URhGe (Pnma): theory against experiment

Band gap
- calculated, r2SCAN meta-GGA: 0.00 eV
- measured: 0 eV (a metal, no gap)

Net moment
- calculated, r2SCAN meta-GGA: 0 μB/atom
- measured: 0.13 μB (saturation moment per atom, ordered moment, per U)
- measured: 0.1357 μB (saturation moment per atom, single crystal, 2 K, SQUID magnetometry)